* Sr4PBiO [I4mm]: SCAN+rVV10 electron band mass 0.25 m_0
* Na3PdIn3O8 [R-3m]: r2SCAN electron band mass 1.00 m_0
* LiScRhSb [F-43m]: PBEsol electron band mass 0.51 m_0
* Rb2PbO3 [Pnma]: r2SCAN electron band mass 0.51 m_0
* KNaLaBiO5 [P4/nmm]: r2SCAN electron band mass 0.52 m_0
* Cs2ZnSn [Cmcm]: r2SCAN electron band mass 0.73 m_0
* molybdenum(IV) selenide (MoSe2) [P-6m2], 1 GPa: r2SCAN+rVV10 electron band mass 0.59 m_0 [lab value: MoSe2 (1H monolayer, P63/mmc): electron mass 0.8 m_e (monolayer, temperature dependence of Shubnikov-de Haas oscillation amplitude)]
* C24H16 [P2_1]: HISS electron band mass 3.18 m_0